First-principles data

Formula	Symmetry	Case	Functional	Remark	Result	experiment
hexagonal trilithium phosphide	-	p-type transport	r2SCAN + SOC	The undoped crystal's own electrons and holes change the coefficient by 10 μV/K or more up to 10¹⁸ per cm³ at 900 K, and the second set's often at heavier doping and lower temperature too. Those values hang on the gap, and on giving electrons and holes the same relaxation time. r2SCAN usually makes a gap too narrow. HSE06 gives these bands a gap of 1.28 eV	S (600 K, doping 1e+18 cm⁻³) 665 μV/K; S (600 K, doping 1e+19 cm⁻³) 467 μV/K; S (600 K, doping 1e+20 cm⁻³) 271 μV/K; S (600 K, doping 1e+21 cm⁻³) 99 μV/K	-
rhombohedral VNb6Tl2Cl18	No. 148	-	r2SCAN+U	-	rms displacement of Tl along c at 298 K 0.171 Å; u_rms of Tl perpendicular to c at 298 K 0.239 Å; rms displacement of Nb along c at 298 K 0.083 Å; u_rms of Nb perpendicular to c at 298 K 0.085 Å; rms displacement of V along c at 298 K 0.094 Å; u_rms of V perpendicular to c at 298 K 0.096 Å	-
rhombohedral Bi2Sn2Ca	No. 166	-	PBEsol	-	frequency of the lowest Γ-point optical mode (negative values denote imaginary frequencies) 48.97 cm^-1	-
wurtzite-stannite Cu2MgSiS4	-	-	HSE06	-	lattice parameter a 7.563 Å; lattice parameter b 6.466 Å; c-axis lattice parameter 6.195 Å; density 3.373 g/cm³; average nearest-neighbor distance 2.216 Å; minimum first-shell coordination distance d_min of Mg 2.431 Å	a = 7.563, b = 6.448, c = 6.179 Å (single crystal, single-crystal X-ray diffraction, on the paper's own axes), density 3.392 g/cm³ (orthorhombic, from X-ray cell)